| compound | space group | system | measured | method | remark | result |
|---|---|---|---|---|---|---|
| CdHgSTe | R3m | (10-10) biaxial strain, ε = -2.4% | - | rev-vdW-DF2 | - | energy relative to the unstrained cell 6.002 meV/atom; mean in-plane stress, positive in tension -1.345 GPa |
| AgAlSe2(101) grown on CdSnP2(101) | - | - | - | r2SCAN+rVV10 | this method missed its lab check | valence offset (film less substrate) -0.24 eV; conduction offset (film less substrate) 0.70 eV |
| Ba6SnO2 | C2/m | - | - | r2SCAN+rVV10 | elastically unstable | density 4.39 g/cm³ |
| Ni5Te | C2/m | - | - | r²SCAN | - | states at the Fermi level per eV per atom of its element (Ni 3d) 0.99; states at the Fermi level per eV per atom of its element (Te 5s) 0.087; states at the Fermi level per eV per atom of its element (Te 5p) 0.28 |
| SrY4In5 | P4/mmm | - | - | r²SCAN | metallic, and in good metals electrons carry most of the heat | bulk over shear modulus 2.48; longitudinal sound speed 3.64 km/s; transverse sound speed 1.86 km/s; mean sound speed 2.09 km/s; Debye temperature 205 K; minimum lattice thermal conductivity 0.45 W/(m K) |
| Cu4HfS4 | I-42m | hole carriers | - | r2SCAN with spin–orbit coupling | - | Seebeck coefficient at 300 K (doping 1e+18 per cm³) 636 μV/K; Seebeck coefficient at 300 K (doping 1e+19 per cm³) 440 μV/K; Seebeck coefficient at 300 K (doping 1e+20 per cm³) 260 μV/K; Seebeck coefficient at 300 K (doping 1e+21 per cm³) 144 μV/K |
| RbLiWO4 | I-4 | -3.6% uniaxial strain along [001], other dimensions held | - | PET-OMAD-S (machine-learned potential) | without LO-TO splitting | highest zone-center phonon frequency 939 cm⁻¹ |
| Ca4Au5Zn2 | P2/m | - | - | r²SCAN | - | formation energy -0.66 eV per atom |
| ZnInAsTe | R3m | - | - | r2SCAN with spin–orbit coupling | The undoped crystal's own electrons and holes change the coefficient by 10 μV/K or more up to 10¹⁸ per cm³ at 600 K and up to 10¹⁹ at 900 K, and the second set's often at heavier doping and lower temperature too. Those values hang on the gap, and on giving electrons and holes the same relaxation time. r2SCAN usually makes a gap too narrow. HSE06 gives these bands a gap of 0.81 eV | undoped Seebeck coefficient (300 K) -651 μV/K; undoped Seebeck coefficient (600 K) -314 μV/K; undoped Seebeck coefficient (900 K) -204 μV/K |
| YCo2In5 | Immm | - | - | r²SCAN | - | plasma frequency 2.64 eV; rms Fermi velocity 3.38 ×10⁵ m/s; resistivity times mean free path 26.3 ×10⁻¹⁶ Ω m²; lowest plasma frequency 2.40 eV; highest plasma frequency 2.90 eV; resistivity times mean free path along best axis 22.9 ×10⁻¹⁶ Ω m² |
| ScGa3N4 | Cm | - | - | HSE06 | - | calculated least direct gap 3.44 eV; calculated band gap with spin-orbit coupling 3.39 eV |
| Y2Cr2O7 | I4_1/a | - | - | r2SCAN+U | - | rms displacement along one axis at 298 K (Y) 0.097 Å; rms displacement along one axis at 298 K (Cr) 0.065 Å; rms displacement along one axis at 298 K (O) 0.075 Å |
| cubic HgTe | F-43m | - | volume 33.70 Å³/atom (diffraction) | HSE06 | - | volume 35.4 Å³ per atom |
| ZrFe4B2 | P4_2/mnm | - | - | r²SCAN | - | unscreened plasma energy of free electrons 3.78 eV; least unscreened plasma energy over polarisations 3.64 eV; lowest plasmon 20.33 eV; plasmonic quality −ε1/ε2 at 633 nm 0.13; sunlight absorbed by an opaque piece 40 %; daylight through a 10 nm film 23 % |
| La2Zr2O7(110) grown on MgSc2S4(110) | - | - | - | r2SCAN+rVV10 with HSE06 band edges | - | valence offset (film less substrate) -1.29 eV; conduction offset (film less substrate) 1.65 eV |
| NiPd7In2Al2 | Pm | (10-2) slab, spin-unpolarized | - | r2SCAN+rVV10 | - | surface energy 1.83 J/m² |